DFT results

Formula & Symmetry & System & Functional & Remark & Result & experimental value \\
\hline
RbBe₂F₅ & C2, No. 5 & at T = 300 K & DFT-r2SCAN & - & 90% quantile of the κL-weighted phonon frequency distribution 498 cm⁻¹ & - \\
CoCu₃Al₄ & P4/mmm, No. 123 & (104) surface, top layer CoCu₃Al₄, then CoCu₃Al₄ & DFT-r2SCAN & - & E_vac − EF 4.62 eV & - \\
HgInPSe & R3m & (10-11) surface & r2SCAN+rVV10 & - & surface energy 0.67 J/m^2 & - \\
Ca₆N₃IF₂ & P3̄m1, No. 164 & - & DFT-r2SCAN & - & electric field gradient Vzz at I 31.3 ×10²¹ V/m²; ηQ(I) 0.00; I quadrupolar coupling magnitude 521 MHz; I NQR frequency ν_NQR (highest line) 156 MHz; electric field gradient Vzz at F -1.73 ×10²¹ V/m²; ηQ(F) 0.00 & - \\
tetragonal BaSe₃(001) with a cubic MnS(100) overlayer & - & - & r2SCAN+rVV10 & - & ideal work of separation 0.33 J/m^2; minimum distance across the interface d_min 2.83 angstrom; interface dipole potential 0.10 eV & - \\
C₇H₉N₃O₂ & P1̄, No. 2 & - & r2SCAN+rVV10 & - & mean atomic volume 8.9 Å³/atom & volume 9.45 Å³/atom (100 K, diffraction) \\
AgGaTe2 & P-4m2 & - & r2SCAN+rVV10 & - & K0 49 GPa & AgGaTe2 (I-42d): bulk modulus 41.21 GPa (powder) \\
SrCa4Co2N4 & P4/ncc & - & DFT-r2SCAN & - & hole effective mass along the c axis 46 m0 & - \\
CsScS₂ & P3̄m1, No. 164 & - & DFT-PBEsol & - & lowest zone-center optical phonon frequency (negative if imaginary) 58.63 cm⁻¹; mean clamped-ion dielectric constant 6.125; orientation-averaged phonon thermal conductivity at 300 K 3.889 W/m-K; phonon thermal conductivity κph in the plane normal to c at 300 K 4.481 W/m-K; c-axis lattice thermal conductivity at 300 K 2.704 W/m-K; mean phonon thermal conductivity κph at 300 K, excluding phonon-isotope scattering 3.896 W/m-K & - \\
1L-GaTe/graphite interface & - & - & r2SCAN+rVV10 & - & unrelaxed work of adhesion 0.267 J/m^2; interlayer spacing at the contact 3.65 angstrom; work function Φ of the contact 4.31 eV; sheet-induced vacuum level shift 0.254 eV & - \\
HoIBr₂ & C2/m, No. 12 & - & r2SCAN+rVV10 & - & hole density-of-states effective mass 1.5 m0; effective density of states at the valence band edge at 300 K 4.7e+19 per cm³; VB1–VB2 splitting 0.07 eV & - \\
Mg₂Zn₂S₃Se & Pm, No. 6 & neutral vacancy on the magnesium sublattice (next to 4 S), simulation box of 32 atoms & DFT-PBEsol & doubtful: the moment doesn't fit the electron count, so bands are partly filled on this k-mesh & calculated largest spacing between adjacent energy levels near the Fermi level 2.313 eV; calculated E_gap (HOMO-LUMO) 0.000 eV & - \\